Simulation summary

We ran a hybrid's calculation of manganese's light (HSE06 ΔSCF on r2SCAN+U's structure, scaled to measurement) on CdC4N2H10Cl4F6 [C2/c] and found that its Mn²⁺ emission energy is 2.022 eV.
We ran r2SCAN shifted to the HSE06 gap + spin-orbit coupling on BiPaTe4 [P2/m] and found that its refractive index in the long-wavelength limit is 3.49, its high-frequency dielectric constant is 12.2, its index of refraction n for 589 nm light is 4.49, its long-wavelength birefringence is 0.739, its optical anisotropy Δn (589 nm) is 1.374 and its photon energy at which the direct absorption coefficient reaches 1 μm⁻¹ is 1.44 eV.
When YMgFe [Cmcm] is calculated with DFT (r2SCAN), the V_zz at the Fe nucleus is 7.43 ×10²¹ V/m² and the η_Q(Fe) is 0.07.
When K2Ac2RhO7 [R-3c] is calculated with hybrid DFT (HSE06), the calculated direct band gap is 1.22 eV.
When Pb3GeO8 [Immm] is calculated with hybrid DFT (HSE06), the calculated direct band gap is 0.46 eV.
When an Ir-on-Hf substitution in Hf0.3333O0.6667 glass (site-mean value, Fermi energy at the valence band edge, chemical potentials from face-centered cubic iridium and hexagonal close-packed hafnium) is calculated with DFT (r2SCAN) (remark: the same calculation in HSE06 failed its lab check; a learned potential made the glass), the formation energy of the +1 charge state is 8.87 eV, the formation energy of the 0 charge state is 10.04 eV, the formation energy of the -1 charge state is 11.87 eV, the formation energy of the -2 charge state is 14.80 eV and the formation energy of the -3 charge state is 17.65 eV.
We ran r2SCAN+U on Cd(VO)2(PO4)2 [Fdd2] and found that its V_zz at the Cd nucleus is 10.8 ×10²¹ V/m², its η_Q(Cd) is 0.14, its V_zz at the V nucleus is -2.46 ×10²¹ V/m², its η_Q(V) is 0.93, its V quadrupolar coupling magnitude is 3.09 MHz and its highest nuclear quadrupole resonance frequency of vanadium is 0.600 MHz.
We ran DFT-PBEsol on HfAuZn4 [P6/mmm] (-0.8% [0001] uniaxial strain) and found that its DOS within ~0.2 eV of E_F is 0.347 states/eV per atom, its E(ε) − E(0) is 0.757 meV atom⁻¹ and its σ (uniaxial, tension positive) is -1.379 GPa.
When the (01-18) face of CdGaSbS [R3m] (GaSb termination above CdS, from the bulk band edges) is calculated with hybrid DFT (HSE06), the E_vac − E_CBM is 4.08 eV.
We ran DFT (r2SCAN) on K5CmMo4O16 [P2/m] and found that its energy separation between the spin-up and spin-down valence band maxima is 0.60 eV and its conduction band edge splitting ΔE_c between spin channels is 0.08 eV.
When La4O4BrCl3 [P4mm] is calculated with DFT (r2SCAN), the mean net atomic charge of La from Bader analysis is 2.12 e, the mean net atomic charge of O from Bader analysis is -1.34 e, the mean net atomic charge of Br from Bader analysis is -0.75 e and the mean net atomic charge of Cl from Bader analysis is -0.79 e.
When antisite Se on the As sublattice in As2SeS2 [P21/c] (Wyckoff site 4e at 0.05, 0.13, 0.28, growth conditions giving the lowest defect formation energy) is calculated with r2SCAN+rVV10 with HSE06 band edges, the defect formation energy at mid-gap is 0.95 eV.
We ran hybrid DFT (HSE06) on a vacant O site in Hf0.1667Si0.1667O0.6667 glass (remark: this method missed its lab check; a learned potential made the glass; only 5 of 12 sites gave a value) and found that its standard deviation over sites of the vertical charge transition level above the VBM, charge -1 to -2 is 0.19 eV.
When the (10-11) surface of AuSiP [R3m] is calculated with r2SCAN+rVV10 (remark: may be polar), the specific surface energy is 1.29 J m⁻².
When Li2MoTe4 [I-42m] (at 4 GPa) is calculated with r2SCAN+rVV10, the cell volume per atom is 27.1 Å^3/atom.
When LaHfSn3 [P63/mmc] is calculated with DFT (r2SCAN), the V_zz at the La nucleus is -0.63 ×10²¹ V/m², the η_Q(La) is 0.00, the La quadrupolar coupling magnitude is 3.13 MHz, the highest nuclear quadrupole resonance frequency of lanthanum is 0.670 MHz, the V_zz at the Hf nucleus is -19.2 ×10²¹ V/m² and the η_Q(Hf) is 0.00.
We ran r2SCAN+rVV10 on CaLaCo [C2/m] and found that its exfoliation energy per unit area is 69.8 meV/Å^2, its exfoliation energy per atom is 281 meV atom⁻¹, its work function of the layer is 3.05 eV, its monolayer thickness excluding van der Waals radii is 4.71 angstrom and its interlayer d-spacing of the bulk is 7.31 angstrom.
When YMg3N3 [R3m] is calculated with DFT (r2SCAN), the net magnetic moment μ is 0.00 μ_B/atom.
We ran DFT (r2SCAN) on Ru2Si on a diamond(110) substrate and found that its interfacial energy is 3.88 J m⁻².
When ScNb3O6 [P-62m] is calculated with DFT (r2SCAN), the compression modulus is 180 GPa.
When the (10-2) face of NH4AsO2 [P21/c] (H termination above N, from the bulk band edges) is calculated with r2SCAN+rVV10, the E_vac − E_CBM is 0.86 eV.
When Sc4P3S [Cmmm] is calculated with isotropic Eliashberg theory in r2SCAN, the T_c (isotropic Migdal–Eliashberg) is 0.0 K.
When an In-on-Zn substitution (8-fold site) in Ir2AuZn3 [C2/m] (1 in every 12 substituted) is calculated with hybrid DFT (HSE06), the energy of substitution is 0.55 eV.
When Tl2Au2P2Se6 [C2/m] is calculated with r2SCAN+rVV10, the rms vibrational amplitude of P in the a direction at 298 K is 0.127 angstrom, the u_rms(P) along b at 298 K is 0.128 angstrom, the √⟨u_c²⟩ of P at 298 K is 0.112 angstrom, the rms vibrational amplitude of Se in the a direction at 298 K is 0.185 angstrom, the u_rms(Se) along b at 298 K is 0.175 angstrom and the √⟨u_c²⟩ of Se at 298 K is 0.145 angstrom.